First-principles data

Experiment gives unstrained NiSi3P4 (I-42m) a = 5.16, c = 10.35 Å (diffraction). At the DFT-PBEsol level, tetragonal NiSi3P4 [I-42m] (-1.5% biaxial strain parallel to (001)) shows a length of lattice vector a of 5.085 Å, a c-axis lattice parameter of 10.50 Å, a crystal density of 3.263 g/cm³, an average nearest-neighbor distance of 2.180 Å, a min. Si–1NN distance of 2.244 Å and a first-shell Si bond distance (max.) of 2.267 Å.

When ZrNi2In (Fm-3m) is measured, a = 6.288 Å. According to DFT-PBEsol, Heusler ZrNi2In [Fm-3m] has a length of lattice vector a of 6.231 Å, a crystal density of 8.878 g/cm³ and an average nearest-neighbor distance of 2.698 Å.

At the DFT-PBEsol level, tetragonal Si2GeSn [P-4m2] (+1% biaxial strain parallel to (001)) shows a length of lattice vector a of 4.115 Å, a c-axis lattice parameter of 5.741 Å, a crystal density of 4.226 g/cm³, an average nearest-neighbor distance of 2.480 Å, a min. Ge–1NN distance of 2.449 Å and a first-shell Ge bond distance (max.) of 2.449 Å.

At the r²SCAN+D3(BJ) level, monoclinic Ga4Se3S [Pm] shows a length of lattice vector a of 6.425 Å, a cell length b of 3.710 Å and a c-axis lattice parameter of 8.244 Å.

Experimentally, InN (P63mc) at ambient pressure has a = 3.533, c = 5.692 Å. Experimentally, InN (wurtzite, P63mc) at ambient pressure has a density of 6810 kg/m³ (300 K). At the DFT-PBEsol level, wurtzite InN (at p = 4.5 GPa) shows a length of lattice vector a of 3.496 Å, a c-axis lattice parameter of 5.642 Å, a crystal density of 7.164 g/cm³, an average nearest-neighbor distance of 2.131 Å, a min. In–1NN distance of 2.131 Å and a first-shell In bond distance (max.) of 2.139 Å.

Measurements on InP (F-43m) find a = 5.87 Å (300 K) and a density of 4.787 g/cm³ (300 K). At the DFT-PBEsol level, zinc-blende InP shows a length of lattice vector a of 5.879 Å, a crystal density of 4.766 g/cm³, an average nearest-neighbor distance of 2.546 Å, a min. In–1NN distance of 2.546 Å and a first-shell In bond distance (max.) of 2.546 Å.

According to DFT-PBEsol, InAl2P2Sb [I-4m2] has a length of lattice vector a of 4.120 Å, a c-axis lattice parameter of 17.54 Å, a crystal density of 3.934 g/cm³ and an average nearest-neighbor distance of 2.472 Å.

Experimentally, NbN (P63/mmc) has a = 2.968, c = 5.535 Å (δ', anti-NiAs type, nominal formula, NbNx). At the DFT-PBEsol level, δ′-NbN [P63/mmc] shows a length of lattice vector a of 2.958 Å and a c-axis lattice parameter of 5.503 Å.